compound  symmetry  case  measured  functional  average volume per atom [A^3/atom]
WMo2Te6 (tungsten molybdenum telluride)  P3m1, #156  -  -  r²SCAN+rVV10  26.6
Ag2As4La4OS  Cm, #8  -  -  PBEsol  23.2
Ti5Se4 (titanium selenide)  I4/m, #87  at a pressure of 5 GPa  -  SOGGA  16.5
Ta2Ni9Sn  P4/mmm  -  -  r²SCAN  12.2
RhPtGa2  P4/mmm  -  -  r²SCAN  14.2
F4LaO4Y3  I4mm, #107  -  -  SevenNet-l3i5+D3(BJ) (machine-learned potential)  14.2
MoMnRhSi (molybdenum manganese rhodium silicide)  F-43m, #216  -  -  r²SCAN  13.4
CsCd2InTe4 (cesium cadmium indium telluride)  P3121, #152  -  -  HSE06  39.0
C15 Co2Ti  -  -  volume 12.55 Å³/atom (diffraction)  r²SCAN  12.5
VRhCoIr intermetallic  Pmmm, #47  +0.8% biaxial strain parallel to (001)  -  PET-OMat-S (machine-learned potential)  13.1
RbLa2NbO6 (rubidium lanthanum niobium oxide)  C2/m, #12  -  -  r²SCAN  16.2
orthorhombic PtSi  Pnma, #62  +2% strain applied along the [001] axis  unstrained PtSi (Pnma): volume 14.95 Å³/atom (diffraction)  r²SCAN+SOC  15.1